Formula & Symmetry & System & Theory & Mean atomic volume [A^3/atom] & observed \\
\hline
ScInO3 & C2/m & - & r2SCAN & 12.6 & - \\
MnRhBi & F-43m & - & PBEsol & 19.5 & - \\
CsBiCr2O8 & C2/m & - & r2SCAN & 19.2 & - \\
Ca4Ni4Si3 & Cmcm & - & r2SCAN & 18.6 & - \\
Ca2Ag3ZnAl4 & P-4m2 & - & r2SCAN & 20.4 & - \\
AlCuTi₂ & #47 & -1.5% equibiaxial strain in (001) & PBEsol & 14.5 & - \\
ordered Sn₀.₈Ge₀.₁Si₀.₁ & #82 & - & PET-OMAD-S (machine-learned potential) & 31.8 & - \\
NaH₅P₂O₆ & #9 & - & r2SCAN & 10.2 & - \\
Al2SnSe & I-42d & at 4 GPa & MACE-MPA-0 (machine-learned potential) & 25.8 & - \\
wurtzite zinc monoxide & #186 & under uniaxial strain of -0.5% in the [11̄00] direction & r2SCAN & 11.8 & unstrained ZnO (P63mc): volume = 11.90 Å³/atom (293 K, diffraction) \\
TaLaCa₂O₆ & #148 & - & HSE06 & 14.4 & - \\
AuTlFr₂Cl₆ & #225 & - & r2SCAN+rVV10 & 29.6 & - \\
CuHg₃ & #221 & - & r2SCAN+SOC & 19.5 & - \\
MoNb₂S₅Se & #8 & - & r2SCAN+D3(BJ) & 19.3 & - \\
InB₃As₄ & #160 & under 10 GPa & GFN1-xTB (tight binding) & 14.2 & - \\
MgCa₂RaSi₂O₈ & #147 & - & r2SCAN & 12.6 & - \\